| Compound | Space group | Method | Remark | E_f [eV/atom] | experiment |
|---|---|---|---|---|---|
| orthorhombic PdNi₂As | Cmcm, #63 | r²SCAN | - | -0.24 | - |
| monoclinic Bi₆Zr₂HfCa₃ | C2/m, #12 | r2SCAN+SOC | doubtful: it includes the strain energy of another functional's geometry | -0.68 | - |
| rhombohedral UCeO₄ | R-3m, #166 | r2SCAN+U | - | -3.76 | - |
| Heusler Co2MnSi | Fm-3m | r2SCAN+D4 | - | -0.52 | formation enthalpy -169.6 kJ/mol, or -0.4394 eV/atom (powder, 298 K, high-temperature direct synthesis calorimetry) |
| PbScTe2 | R-3m | r2SCAN+rVV10 | - | -0.84 | - |
| Sc3IBr7 | Cm | r2SCAN+rVV10 | - | -1.83 | - |
| rhombohedral VZrHfSe₆ | R3, #146 | SCAN+rVV10 | doubtful: it includes the strain energy of another functional's geometry | -1.21 | - |
| Ba4Ag3Ge20 | Pm-3n | revPBE | - | -0.26 | - |
| monoclinic AcTlO₃ | P2₁/m, #11 | HSE06 | - | -2.03 | - |
| monoclinic VCsCl₆ | C2/m, #12 | r²SCAN | - | -1.50 | - |
| trigonal PuCoCdO₆ | P-31c, #163 | r2SCAN+U | - | -1.72 | - |
| orthorhombic ZnIr₆Zr₅ | Immm, #71 | r²SCAN | - | -0.83 | - |
| SrW4C4 | I4/m | r²SCAN | - | -0.04 | - |
| tetragonal Sn₄CuTi | P4/mcc, #124 | r²SCAN | - | 0.02 | - |
| tetragonal NiYGe | P4/nmm, #129 | rSCAN | doubtful: it includes the strain energy of another functional's geometry | -0.79 | - |
| MgNi4CoO8 | P-1 | r2SCAN+U | - | -1.35 | - |